Q: What does HSE06 hybrid DFT give for NaAm$_2$S$_3$ (Immm, No. 71)?
A: The calculated E$_g$ (one spin channel) is 3.71 eV.

Task: estimate the r²SCAN+rVV10 result for hole self-trapping in α-Mg$_3$Bi$_2$ (P-3m1, No. 164) (remark: no self-trapped carrier was found).
Answer: polaron stabilization energy 0.00 eV

Task: estimate the r2SCAN meta-GGA result for Co$_3$(BO$_3$)$_2$ kotoite.
Answer: cell volume per atom 9.4 Å³ per atom
When it is measured, the volume is 9.49 Å³/atom (diffraction).

Task: estimate the r²SCAN+rVV10 result for PdSb$_2$S$_4$ (P2$_1$/c, No. 14).
Answer: cell volume per atom 23.2 Å³ per atom

Q: What does r²SCAN+rVV10 give for MgZnSe2 (Cm) (at 300 K)?
A: The lattice thermal conductivity is 12 W/(m K), the isotopically pure lattice thermal conductivity is 13 W/(m K), the lattice thermal conductivity at a grain size of 100 nm is 6.0 W/(m K), the phonon thermal diffusivity is 7.8 mm²/s, the ρc_v is 1.60 MJ/(m³ K) and the mode-heat-capacity-weighted average anharmonic linewidth as a percentage of frequency is 0.83.

Q: What does r2SCAN meta-GGA give for Ho$_2$Zn(SO$_4$)$_2$(TeO$_3$)$_2$ (P-1, No. 2)?
A: The shear modulus G is 33.1 GPa, the Young's modulus of elasticity is 82.3 GPa, the Poisson's coefficient ν is 0.24, the mass density is 5.52 g/cm3, the inverse volume compressibility is 50.4 GPa and the A$_U$ is 1.1.

Task: estimate the r²SCAN with HSE06 band edges result for a Nb-on-Dy antisite in DyNbO$_4$ (I4$_1$/a, No. 88) (under the most favorable growth conditions for the defect) (remark: further charges may be stable).
Answer: ΔE$_f$(q = +2) with the Fermi energy at the VBM -6.15 eV, ΔE$_f$(q = +1) with the Fermi energy at the VBM -2.71 eV and ΔE$_f$(q = 0) with the Fermi energy at the VBM 1.35 eV

Q: What does DFT (PBEsol) give for InGaMgO$_4$ (Imma, No. 74)?
A: The total (electronic + ionic) dielectric constant is 10.6.

Task: estimate the r2SCAN meta-GGA result for LaMgAgZn (F-43m, No. 216).
Answer: average Bader volume per La atom 23.2 Å^3, average Bader volume per Mg atom 8.6 Å^3, average Bader volume per Ag atom 31.2 Å^3 and average Bader volume per Zn atom 28.2 Å^3

Task: estimate the r2SCAN meta-GGA result for Cs$_2$LiLaF$_6$ (Fm-3m, No. 225).
Answer: energy above the ground-state hull 66 meV atom⁻¹, atomization energy per atom 4.75 eV per atom and mass density 4.83 g/cm3

Q: What does r2SCAN meta-GGA give for KTl$_2$ReF$_8$ (P2/m, No. 10)?
A: The electron effective mass at 3° from c* is 21 m_0.

Task: estimate the Boltzmann equation in r²SCAN+rVV10 result for zinc blende BP (temperature: 300).
Answer: average lattice thermal conductivity at 300 K (r2SCAN+rVV10) 481.6 W/(m K), lattice thermal conductivity along the least conductive direction at 300 K (BTE, r2SCAN) 481.61 W/(m K), lattice thermal conductivity anisotropy ratio κ$_{max}$/κ$_{min}$ at 300 K (BTE, r2SCAN) 1.00, r2SCAN BTE mode-averaged phonon linewidth normalized by frequency at 300 K 0.10 % and relative coherence contribution to the lattice thermal conductivity at 300 K (BTE, r2SCAN) 0.00 %
In experiments on it, the thermal conductivity is 490 W/(m K).

Q: What does r2SCAN meta-GGA give for Co$_3$Ni$_3$Cu (P2/m, No. 10) (remark: the magnetic order is undecided)?
A: The magnetization M is 1.12 μB per atom.

Task: estimate the HSE06 with spin–orbit coupling result for electron transport in CaGaSn (P6$_3$/mmc, No. 194).
Answer: S (900 K, doping 1e+18 cm⁻³) -34 μV/K, S (900 K, doping 1e+19 cm⁻³) -34 μV/K, S (900 K, doping 1e+20 cm⁻³) -38 μV/K and S (900 K, doping 1e+21 cm⁻³) -51 μV/K

Task: estimate the r²SCAN+rVV10 result for C12H9N2O5PV (P21/m).
Answer: EFG V$_{zz}$ (V) 2.48 ×10²¹ V/m², η of the EFG at V 0.50, absolute value of the nuclear quadrupole coupling constant of vanadium 3.11 MHz, highest zero-field quadrupole resonance frequency of the V nuclei 0.650 MHz, EFG V$_{zz}$ (P) 3.11 ×10²¹ V/m² and η of the EFG at P 0.41

Q: What does r2SCAN meta-GGA give for CaFe$_4$As$_{12}$ (Im-3, No. 204)?
A: The formation enthalpy is -0.25 eV per atom.

Task: estimate the r2SCAN meta-GGA result for a SrMg$_2$MnN$_4$(110) slab (Pmn2$_1$, No. 31) (Sr-terminated, with N beneath).
Answer: on-site magnetic moment μ of the outermost Mn atoms 0.83 μB

Q: What does r²SCAN+D4+SOC give for AgCu2PSe4 (I-42m)?
A: The formation enthalpy is -0.18 eV per atom.

Task: estimate the r2SCAN meta-GGA result for MgTaAu2 (P4/mmm).
Answer: bulk elastic modulus 137 GPa

Task: estimate the r2SCAN meta-GGA result for N in place of Ge or Si at the interface of PtSi(110) on Si0.5Ge0.5(111) (1.25×10¹⁴ per cm²) (remark: another sort of site lies lower; an idealized interface; this method failed its lab check).
Answer: ΔE (interstitial in Si$_{0.5}$Ge$_{0.5}$ interior minus main interface site) 1.95 eV, E(Ge site, bulk Si$_{0.5}$Ge$_{0.5}$) − E(main interface site) 2.50 eV, energy at the Ge site in the sixth atomic layer of Si$_{0.5}$Ge$_{0.5}$ relative to the main interface site 2.36 eV, relative energy (substituting for Ge in atomic layer 3 of Si$_{0.5}$Ge$_{0.5}$, vs. main interface site) 1.82 eV, energy difference ΔE for Si-site substitution in the first Si$_{0.5}$Ge$_{0.5}$ atomic layer, measured from the main interface site 1.54 eV and energy difference ΔE for Si-site substitution in the first PtSi atomic layer, measured from the main interface site 0.00 eV

Task: estimate the r2SCAN meta-GGA result for Ca$_2$CePuN$_4$ (P2/m, No. 10).
Answer: energy above the ground-state hull 0.0 meV atom⁻¹, atomization energy per atom 5.31 eV per atom, mass density 7.02 g/cm3 and formation enthalpy with spin-orbit coupling -1.515 eV per atom

Q: What does r²SCAN with HSE06's shift give for non-crystalline Ge$_{0.33}$Sb$_{0.26}$Te$_{0.3}$S$_{0.11}$ (remark: a learned potential made the glass; this method failed a lab check: Tauc gap, between like materials)?
A: The calculated band gap energy by the Tauc method is 0.330 eV.

Q: What does r²SCAN with HSE06 band edges give for interstitial Cu in Sb2O3 (Pccn) (in the growth that favours it most)?
A: The formation energy with the Fermi level at midgap is 1.29 eV.

Task: estimate the r²SCAN+rVV10 and r²SCAN result for Mg$_3$In$_2$S$_6$ (R3, No. 146).
Answer: strongest IR peak position 313 cm⁻¹, integrated intensity of the strongest infrared absorption band 782 km/mol, total integrated IR intensity 3797 km/mol and highest LO frequency of the IR-active modes 429 cm⁻¹

Q: What does r²SCAN+U ΔSCF, scaled to measurement give for Sr$_2$Al$_2$SiO$_7$ (P2$_1$, No. 4)?
A: The estimated lowest 4f→5d absorption energy of Ce³⁺ is 3.67 eV.

Task: estimate the r2SCAN meta-GGA result for CoRu3Ir12 (P4/mmm).
Answer: Co 3d projected DOS at the Fermi level (states/eV per Co atom) 0.83, Ru 4d projected DOS at the Fermi level (states/eV per Ru atom) 1.01 and Ir 5d projected DOS at the Fermi level (states/eV per Ir atom) 0.69

Q: What does HSE06 hybrid DFT give for TlInSn$_2$Bi$_2$ (Pm, No. 6) (superlattice, 1/1 stacking) (remark: doubtful: it includes the strain energy of another functional's geometry)?
A: The formation enthalpy is 0.11 eV per atom.

Q: What does r2SCAN meta-GGA give for Pd8Sb2S (C2/m)?
A: The 4d orbital population per Pd atom (occupied states) is 9.3, the occupied Pd 4d band center relative to the Fermi level is -3.05 eV, the 5s orbital population per Sb atom (occupied states) is 1.5, the occupied Sb 5s band center relative to the Fermi level is -10.54 eV, the 5p orbital population per Sb atom (occupied states) is 3.2 and the occupied Sb 5p band center relative to the Fermi level is -4.70 eV.

Q: What does HSE06, with r²SCAN's spin-orbit correction give for orthorhombic MgGeN$_2$ (Pna2$_1$, No. 33) (wavelength: 355, thickness: 2000, diameter: 50, bias: 3, gap: HSE06, bands: hse06)?
A: The calculated photodiode band gap is 4.18 eV.

Q: What does r2SCAN meta-GGA give for antiperovskite Mn$_3$IrN?
A: The electronic density of states N(E$_F$) with SO coupling is 0.32 per eV per atom and the cohesion energy calculated with SO coupling is 4.67 eV per atom.

Task: estimate the r²SCAN+rVV10 shifted to the HSE06 gap result for Ag$_2$PtF$_6$ (R-3, No. 148).
Answer: direct absorption edge (α = 1 μm⁻¹) 4.26 eV, calculated absorption edge offset above E$_g$ 0.07 eV, direct absorption edge (α = 10 μm⁻¹) 4.34 eV, direct optical absorption coefficient α at λ = 589 nm 0.00 per μm and theoretical maximum power conversion efficiency of a 0.5 μm thick solar cell from direct absorption 0.0 %

Q: What does r²SCAN+rVV10 shifted to the HSE06 gap give for (NH$_4$)$_2$TiF$_6$ (P-3m1, No. 164)?
A: The direct absorption edge (α = 1 μm⁻¹) is 7.18 eV, the calculated absorption edge offset above E$_g$ is 0.03 eV, the direct absorption edge (α = 10 μm⁻¹) is 7.25 eV, the direct optical absorption coefficient α at λ = 589 nm is 0.00 per μm and the theoretical maximum power conversion efficiency of a 0.5 μm thick solar cell from direct absorption is 0.0 %.